Formula  Space group  System  measured  Theory  Average volume per atom [A^3/atom]
NbMoO5  P4/nmm, No. 129  -  -  MACE-MPA-0 (machine-learned potential)  15.1
Zr6PtSb2  P-62m, No. 189  -  -  r²SCAN  22.0
Ti3VMo4  Immm  -  -  r²SCAN  15.4
Ta2V3  Fmmm, No. 69  -  -  r²SCAN  15.3
CaPd6In6  Immm  -  -  r²SCAN  19.1
FeB-type YPt  Pnma, No. 62  -  -  GGA-PBEsol  21.4
Ti3IrAgIn3  P-6, No. 174  -  -  HSE  18.4
C6H4BrNO3  P21/c  at 2 GPa  C6H4BrNO3 (P21/c) at ambient pressure: volume = 12.58 Å³/atom (293 K, diffraction)  rVV10  10.6
K4OF2  Pbam, No. 55  -  -  r²SCAN  20.6
PbHgSTe  R3m  at 0.5 GPa  -  GGA-PBEsol  26.2
Ti16N17  P-6m2, No. 187  -  -  r²SCAN  9.5
Cu2CoSiO5  C2/m, No. 12  -  -  r2SCAN+U  11.4